DFT results

cubic K₇NaSi₈ (Pa3̄, no. 205) by DFT-HSE06 → theoretical smallest direct gap 2.35 eV
monoclinic iron(III) arsenate (P2₁/c, no. 14) by r²SCAN+U → theoretical smallest direct gap 2.97 eV
orthorhombic Rb₄N₅(N₃)I₂ (Pmm2, no. 25) by DFT-HSE06 → theoretical smallest direct gap 4.92 eV
tetragonal FeO₂ (iron dioxide) (P4₂/mnm, no. 136) by DFT-HSE06 → theoretical smallest direct gap 2.36 eV
BaAl2Te4 (Cccm) by r²SCAN+rVV10 → theoretical smallest direct gap 2.03 eV
tetragonal LiErTe₂ (I4₁/amd, no. 141) by DFT-HSE06 (remark: 4f levels left out) → theoretical smallest direct gap 1.53 eV
cubic Li₄CoCl₆F (F4̄3m, no. 216) by DFT-HSE06 → theoretical smallest direct gap 3.02 eV
cubic antiperovskite K₃OBr by DFT-HSE06 → theoretical smallest direct gap 2.20 eV
rhombohedral MgCdBr₄ (R3̄m, no. 166) by DFT-HSE06 → theoretical smallest direct gap 4.45 eV
monoclinic CsBa₂I₅ (P2₁/c, no. 14) by DFT-HSE06 → theoretical smallest direct gap 4.63 eV
cubic CaMgNiH₄ (P2₁3, no. 198) by DFT-HSE06 → theoretical smallest direct gap 2.99 eV
NaMgF3 (Pm-3m) by DFT-HSE06 → theoretical smallest direct gap 8.72 eV, ρ_calc 2.90 g cm⁻³, energy above the lowest-energy combination of other phases 44 meV atom⁻¹ [measured: NaMgF3 (neighborite, Pnma): density = 3.058 g/cm³ (X-ray density)]
monoclinic NaLiCu₂O₄ (Cm, no. 8) by DFT-HSE06 → theoretical smallest direct gap 2.32 eV
cubic Cs₂O (dicesium oxide) (Fd3̄m, no. 227) by DFT-HSE06 → theoretical smallest direct gap 2.27 eV [measured: Cs2O (R-3m): smallest direct gap = 2.2 eV (powder, 4.2 K, optical absorption)]
hexagonal LuAlO₃ (lutetium orthoaluminate) (P6₃/mmc, no. 194) by r²SCAN+rVV10 → theoretical smallest direct gap 4.53 eV
cubic Os₂TiGe (Fm3̄m, no. 225) by DFT-HSE06 → theoretical smallest direct gap 0.68 eV
rhombohedral La(HCO₂)₃ (lanthanum(III) formate) (R3m, no. 160) by DFT-HSE06 → theoretical smallest direct gap 6.14 eV
Hg2BrCl (I4mm) by DFT-HSE06 → theoretical smallest direct gap 3.81 eV
tetragonal KAlSe₂ (I4/mcm, no. 140) by r²SCAN+rVV10 → theoretical smallest direct gap 3.70 eV
monoclinic BaNbF₇ (P2₁/m, no. 11) by DFT-r2SCAN → theoretical smallest direct gap 5.49 eV
CsKHgTe2 (I-4m2) by DFT-HSE06 → theoretical smallest direct gap 0.59 eV
LiLuS2 (P-3m1) by DFT-HSE06 → theoretical smallest direct gap 3.71 eV
hexagonal NaZnSb (sodium zinc antimonide) (P6₃mc, no. 186) by DFT-HSE06 → theoretical smallest direct gap 0.68 eV
Li2MgCdSb2 (P-4m2) by DFT-HSE06 → theoretical smallest direct gap 1.59 eV, ρ_calc 4.44 g cm⁻³